Calculated properties

trigonal YMgAlGe₂ (space group P3m1, No. 156) by DFT-r2SCAN -> plasma energy ħω_p 1.7 eV, rms Fermi velocity 0.39 ×10⁶ m/s, spin-summed Fermi-level DOS 0.16 per eV per atom, dimensionless electron–phonon coupling (EPC) strength λ 0.18, electron–phonon transport coupling constant λ_tr 0.21, phonon energy at which the cumulative transport electron-phonon coupling reaches half its total 18 meV
hexagonal YNiIn (space group P6̄2m, No. 189) by DFT-r2SCAN -> plasma energy ħω_p 3.8 eV, rms Fermi velocity 0.34 ×10⁶ m/s, spin-summed Fermi-level DOS 0.94 per eV per atom, dimensionless electron–phonon coupling (EPC) strength λ 0.60, electron–phonon transport coupling constant λ_tr 0.58, phonon energy at which the cumulative transport electron-phonon coupling reaches half its total 15 meV
L12 MgAg3 (space group Pm-3m) by DFT-r2SCAN -> plasma energy ħω_p 9.0 eV, rms Fermi velocity 1.39 ×10⁶ m/s, logarithmic average phonon frequency ω_log 13 meV, λ-weighted rms phonon frequency √⟨ω²⟩ 16 meV, Eliashberg function moment 2∫ω α²F(ω) dω 53 meV², phonon energy at which the cumulative electron-phonon coupling λ(ω) reaches half its total 12 meV
orthorhombic Fe₇Co (space group Immm, No. 71) by DFT-PBEsol -> spin-resolved plasma frequency (majority channel) 4.5 eV, majority-spin electronic density of states N_↑(E_F) 0.58 per eV per atom, EPC constant λ (majority spin) 0.23, electron–phonon transport coupling constant λ_tr for majority-spin carriers 0.25, ħω_p (minority spin) 3.0 eV, minority-spin DOS at E_F 0.26 per eV per atom
tetragonal Sc₂PdAl₈ (space group P4/mmm, No. 123) by DFT-r2SCAN -> plasma energy ħω_p 4.9 eV, rms Fermi velocity 0.74 ×10⁶ m/s, logarithmic average phonon frequency ω_log 26 meV, λ-weighted rms phonon frequency √⟨ω²⟩ 29 meV, Eliashberg function moment 2∫ω α²F(ω) dω 210 meV², phonon energy at which the cumulative electron-phonon coupling λ(ω) reaches half its total 28 meV
hexagonal HoRu₃B₂ (space group P6/mmm, No. 191) by DFT-r2SCAN -> a-axis plasma energy 4.0 eV, c-axis plasma frequency 5.6 eV
orthorhombic Zr₃NiN (space group Cmcm, No. 63) by DFT-r2SCAN -> plasma energy ħω_p 3.3 eV, rms Fermi velocity 0.38 ×10⁶ m/s, spin-summed Fermi-level DOS 0.45 per eV per atom, dimensionless electron–phonon coupling (EPC) strength λ 0.32, electron–phonon transport coupling constant λ_tr 0.34, phonon energy at which the cumulative transport electron-phonon coupling reaches half its total 20 meV
tetragonal DyPd₂Ge₂ (space group I4/mmm, No. 139) by DFT-r2SCAN -> a-axis plasma energy 4.7 eV, c-axis plasma frequency 7.0 eV
C15 TaV₂ by PBEsol+SOC -> plasma energy ħω_p 3.3 eV, rms Fermi velocity 0.20 ×10⁶ m/s, logarithmic average phonon frequency ω_log 21 meV, λ-weighted rms phonon frequency √⟨ω²⟩ 25 meV, Eliashberg function moment 2∫ω α²F(ω) dω 420 meV², phonon energy at which the cumulative electron-phonon coupling λ(ω) reaches half its total 26 meV
tetragonal Co₄Pt₅ (space group I4/mmm, No. 139) by DFT-PBEsol -> spin-resolved plasma frequency (majority channel) 4.5 eV, majority-spin electronic density of states N_↑(E_F) 0.21 per eV per atom, EPC constant λ (majority spin) 0.16, electron–phonon transport coupling constant λ_tr for majority-spin carriers 0.15, ħω_p (minority spin) 2.6 eV, minority-spin DOS at E_F 0.71 per eV per atom
tetragonal LaOsSi₃ (space group I4mm, No. 107) by DFT-r2SCAN -> a-axis plasma energy 3.6 eV, c-axis plasma frequency 5.0 eV
hexagonal CaGa₂ (space group P6₃/mmc, No. 194) by DFT-r2SCAN -> a-axis plasma energy 2.1 eV, c-axis plasma frequency 1.5 eV
Ca2ZrIr3 (space group P63/mmc) by PBEsol+SOC -> a-axis plasma energy 2.8 eV, c-axis plasma frequency 2.3 eV
Heusler Co₂VAl by DFT-PBEsol -> spin-resolved plasma frequency (majority channel) 2.7 eV, majority-spin electronic density of states N_↑(E_F) 0.44 per eV per atom, EPC constant λ (majority spin) 0.37, electron–phonon transport coupling constant λ_tr for majority-spin carriers 0.40, ħω_p (minority spin) 0.50 eV, minority-spin DOS at E_F 0.016 per eV per atom
Zr4InSnC2 (space group P-6m2) by DFT-r2SCAN -> plasma energy ħω_p 3.9 eV, rms Fermi velocity 0.58 ×10⁶ m/s, spin-summed Fermi-level DOS 0.31 per eV per atom, dimensionless electron–phonon coupling (EPC) strength λ 0.28, electron–phonon transport coupling constant λ_tr 0.30, phonon energy at which the cumulative transport electron-phonon coupling reaches half its total 21 meV
D023 hafnium trialuminide by PBEsol+SOC -> plasma energy ħω_p 4.5 eV, rms Fermi velocity 0.67 ×10⁶ m/s, spin-summed Fermi-level DOS 0.29 per eV per atom, dimensionless electron–phonon coupling (EPC) strength λ 0.22, electron–phonon transport coupling constant λ_tr 0.22, phonon energy at which the cumulative transport electron-phonon coupling reaches half its total 24 meV
hexagonal tungsten monocarbide (space group P6̄m2, No. 187) by DFT-r2SCAN -> plasma energy ħω_p 3.1 eV, rms Fermi velocity 0.54 ×10⁶ m/s, spin-summed Fermi-level DOS 0.14 per eV per atom, dimensionless electron–phonon coupling (EPC) strength λ 0.16, electron–phonon transport coupling constant λ_tr 0.16, phonon energy at which the cumulative transport electron-phonon coupling reaches half its total 66 meV
rhombohedral calcium subnitride (space group R3̄m, No. 166) by DFT-r2SCAN -> plasma energy ħω_p 2.8 eV, rms Fermi velocity 0.53 ×10⁶ m/s, logarithmic average phonon frequency ω_log 28 meV, λ-weighted rms phonon frequency √⟨ω²⟩ 34 meV, Eliashberg function moment 2∫ω α²F(ω) dω 110 meV², phonon energy at which the cumulative electron-phonon coupling λ(ω) reaches half its total 30 meV [experiment: plasma energy = 2.78 eV (Drude-Lorentz fit to reflectivity)]
1T-Ta2CS2 (space group P-3m1) by PBEsol+SOC -> plasma energy ħω_p 3.9 eV, rms Fermi velocity 0.63 ×10⁶ m/s, logarithmic average phonon frequency ω_log 19 meV, λ-weighted rms phonon frequency √⟨ω²⟩ 32 meV, Eliashberg function moment 2∫ω α²F(ω) dω 510 meV², phonon energy at which the cumulative electron-phonon coupling λ(ω) reaches half its total 15 meV
orthorhombic SrNiGe (space group Pnma, No. 62) by DFT-r2SCAN -> plasma energy ħω_p 2.5 eV, rms Fermi velocity 0.31 ×10⁶ m/s, logarithmic average phonon frequency ω_log 13 meV, λ-weighted rms phonon frequency √⟨ω²⟩ 16 meV, Eliashberg function moment 2∫ω α²F(ω) dω 86 meV², phonon energy at which the cumulative electron-phonon coupling λ(ω) reaches half its total 12 meV
ε-Ag3Sn (space group Pmmn) by DFT-r2SCAN -> plasma energy ħω_p 6.6 eV, rms Fermi velocity 1.11 ×10⁶ m/s, spin-summed Fermi-level DOS 0.26 per eV per atom, dimensionless electron–phonon coupling (EPC) strength λ 0.35, electron–phonon transport coupling constant λ_tr 0.35, phonon energy at which the cumulative transport electron-phonon coupling reaches half its total 9.0 meV
hexagonal Ca₃PtAl₃Ge₂ (space group P6̄2m, No. 189) by DFT-r2SCAN -> plasma energy ħω_p 3.3 eV, rms Fermi velocity 0.54 ×10⁶ m/s, spin-summed Fermi-level DOS 0.29 per eV per atom, dimensionless electron–phonon coupling (EPC) strength λ 0.28, electron–phonon transport coupling constant λ_tr 0.29, phonon energy at which the cumulative transport electron-phonon coupling reaches half its total 23 meV
hexagonal dihafnium selenide (space group P6₃/mmc, No. 194) by DFT-r2SCAN -> plasma energy ħω_p 2.2 eV, rms Fermi velocity 0.33 ×10⁶ m/s, logarithmic average phonon frequency ω_log 12 meV, λ-weighted rms phonon frequency √⟨ω²⟩ 14 meV, Eliashberg function moment 2∫ω α²F(ω) dω 51 meV², phonon energy at which the cumulative electron-phonon coupling λ(ω) reaches half its total 12 meV